DFT results

Crystal & Space group & observed & Theory & Result \\
\hline
Ag$_9$ZnGa$_2$ & #123 & - & r2SCAN & E_above_hull 36 meV per atom; atomization energy per atom 2.74 eV/atom; density of states at the Fermi energy 0.30 per eV per atom; bare electronic specific heat coefficient γ 8.4 mJ/(mol K²); theoretical density 9.70 g cm⁻³ \\
TiNbFe$_4$ & #164 & - & r2SCAN & E_above_hull 9 meV per atom; atomization energy per atom 5.08 eV/atom; density of states at the Fermi energy 0.76 per eV per atom; bare electronic specific heat coefficient γ 10.74 mJ/(mol K²); theoretical density 7.45 g cm⁻³ \\
LaPdPtIn & P-6m2 & - & r2SCAN & E_above_hull 13 meV per atom; atomization energy per atom 4.98 eV/atom; density of states at the Fermi energy 0.45 per eV per atom; bare electronic specific heat coefficient γ 4.24 mJ/(mol K²); theoretical density 10.44 g cm⁻³; ΔE$_f$ with SOC -0.934 eV/atom \\
BaMgPdSn$_2$ & #129 & - & r2SCAN & E_above_hull 25 meV per atom; atomization energy per atom 3.55 eV/atom; density of states at the Fermi energy 0.42 per eV per atom; bare electronic specific heat coefficient γ 4.95 mJ/(mol K²); theoretical density 6.29 g cm⁻³; ΔE$_f$ with SOC -0.679 eV/atom \\
La2PtAu3Sn4 & P-4m2 & - & r2SCAN & E_above_hull 49 meV per atom; atomization energy per atom 4.41 eV/atom; density of states at the Fermi energy 0.46 per eV per atom; bare electronic specific heat coefficient γ 10.8 mJ/(mol K²); theoretical density 10.59 g cm⁻³; ΔE$_f$ with SOC -0.727 eV/atom \\
Ca$_2$MgSi$_2$ & #12 & - & r2SCAN & E_above_hull 63 meV per atom; atomization energy per atom 3.52 eV/atom; density of states at the Fermi energy 0.21 per eV per atom; bare electronic specific heat coefficient γ 2.50 mJ/(mol K²); theoretical density 2.28 g cm⁻³ \\
Sc$_3$Cu$_2$Ga$_4$ & #12 & - & r2SCAN & E_above_hull 17 meV per atom; atomization energy per atom 4.06 eV/atom; density of states at the Fermi energy 0.46 per eV per atom; bare electronic specific heat coefficient γ 9.90 mJ/(mol K²); theoretical density 5.92 g cm⁻³ \\
ScHf2Rh3 & P4/mmm & - & r2SCAN & E_above_hull 36 meV per atom; atomization energy per atom 6.46 eV/atom; density of states at the Fermi energy 0.80 per eV per atom; bare electronic specific heat coefficient γ 11.34 mJ/(mol K²); theoretical density 11.52 g cm⁻³; ΔE$_f$ with SOC -0.956 eV/atom \\
Mg5TiZn6 & Cmmm & - & r2SCAN & E_above_hull 64 meV per atom; atomization energy per atom 1.93 eV/atom; density of states at the Fermi energy 0.37 per eV per atom; bare electronic specific heat coefficient γ 10.6 mJ/(mol K²); theoretical density 4.62 g cm⁻³ \\
La$_4$Pd$_{10}$In$_{21}$ & #12 & - & r2SCAN & E_above_hull 0.0 meV per atom; atomization energy per atom 3.71 eV/atom; density of states at the Fermi energy 0.31 per eV per atom; bare electronic specific heat coefficient γ 25.9 mJ/(mol K²); theoretical density 8.79 g cm⁻³ \\
Sr2CuZn4Si3 & P-4m2 & - & r2SCAN & E_above_hull 69 meV per atom; atomization energy per atom 3.05 eV/atom; density of states at the Fermi energy 0.28 per eV per atom; bare electronic specific heat coefficient γ 6.5 mJ/(mol K²); theoretical density 5.19 g cm⁻³ \\
RhPt3 & Pm-3m & - & r2SCAN & E_above_hull 10 meV per atom; atomization energy per atom 5.64 eV/atom; density of states at the Fermi energy 1.39 per eV per atom; bare electronic specific heat coefficient γ 13.08 mJ/(mol K²); theoretical density 19.08 g cm⁻³; ΔE$_f$ with SOC -0.023 eV/atom \\
LaNi9Si4 & I4/mcm & Sommerfeld coefficient = 33 mJ/(mol K²) (at low temperatures, from the specific heat) & r2SCAN & E_above_hull 2 meV per atom; atomization energy per atom 5.18 eV/atom; density of states at the Fermi energy 0.68 per eV per atom; bare electronic specific heat coefficient γ 22.3 mJ/(mol K²); theoretical density 7.50 g cm⁻³ \\
Ce2GdRu2 & C2/c & - & r2SCAN & E_above_hull 19 meV per atom; atomization energy per atom 5.32 eV/atom; density of states at the Fermi energy 0.74 per eV per atom; bare electronic specific heat coefficient γ 8.80 mJ/(mol K²); theoretical density 9.21 g cm⁻³ \\
Mg$_5$Ni$_2$Ga$_{12}$ & #65 & - & r2SCAN & E_above_hull 62 meV per atom; atomization energy per atom 2.90 eV/atom; density of states at the Fermi energy 0.30 per eV per atom; bare electronic specific heat coefficient γ 13.5 mJ/(mol K²); theoretical density 5.61 g cm⁻³ \\
Ca$_2$Pd$_2$Pt & #15 & - & r2SCAN & E_above_hull 55 meV per atom; atomization energy per atom 4.37 eV/atom; density of states at the Fermi energy 0.32 per eV per atom; bare electronic specific heat coefficient γ 3.80 mJ/(mol K²); theoretical density 7.90 g cm⁻³; ΔE$_f$ with SOC -0.744 eV/atom \\
VW$_2$Cr & #123 & - & r2SCAN & E_above_hull 85 meV per atom; atomization energy per atom 6.01 eV/atom; density of states at the Fermi energy 0.45 per eV per atom; bare electronic specific heat coefficient γ 4.24 mJ/(mol K²); theoretical density 13.92 g cm⁻³; ΔE$_f$ with SOC 0.020 eV/atom \\
Sm$_2$Fe$_{12}$P$_7$ & #174 & - & r2SCAN & E_above_hull 51 meV per atom; density of states at the Fermi energy 0.52 per eV per atom; bare electronic specific heat coefficient γ 25.6 mJ/(mol K²); theoretical density 7.26 g cm⁻³; non-4f contribution to the total magnetic moment 0.00 μB per formula unit \\
CoPtN & #166 & - & r2SCAN & E_above_hull 94 meV per atom; atomization energy per atom 5.07 eV/atom; density of states at the Fermi energy 0.26 per eV per atom; bare electronic specific heat coefficient γ 1.83 mJ/(mol K²); theoretical density 13.81 g cm⁻³; ΔE$_f$ with SOC 0.004 eV/atom \\
La$_2$NiRhO$_6$ & #12 & - & r2SCAN+U & E_above_hull 10 meV per atom; density of states at the Fermi energy 0.08 per eV per atom; bare electronic specific heat coefficient γ 1.9 mJ/(mol K²); theoretical density 7.27 g cm⁻³ \\
Sc$_2$InSb & #119 & - & r2SCAN & E_above_hull 140 meV per atom; atomization energy per atom 3.95 eV/atom; density of states at the Fermi energy 0.47 per eV per atom; bare electronic specific heat coefficient γ 4.40 mJ/(mol K²); theoretical density 5.96 g cm⁻³; ΔE$_f$ with SOC -0.700 eV/atom \\
Ba$_5$Sr$_2$Au$_4$ & #12 & - & r2SCAN & E_above_hull 28 meV per atom; atomization energy per atom 3.09 eV/atom; density of states at the Fermi energy 0.72 per eV per atom; bare electronic specific heat coefficient γ 18.7 mJ/(mol K²); theoretical density 6.27 g cm⁻³; ΔE$_f$ with SOC -0.591 eV/atom \\
Sc3Pd2Al4 & C2/m & - & r2SCAN & E_above_hull 69 meV per atom; atomization energy per atom 4.58 eV/atom; density of states at the Fermi energy 0.42 per eV per atom; bare electronic specific heat coefficient γ 9.00 mJ/(mol K²); theoretical density 4.74 g cm⁻³ \\
Zr$_5$Nb$_2$ & #139 & - & r2SCAN & E_above_hull 69 meV per atom; atomization energy per atom 5.83 eV/atom; density of states at the Fermi energy 1.44 per eV per atom; bare electronic specific heat coefficient γ 23.80 mJ/(mol K²); theoretical density 6.99 g cm⁻³ \\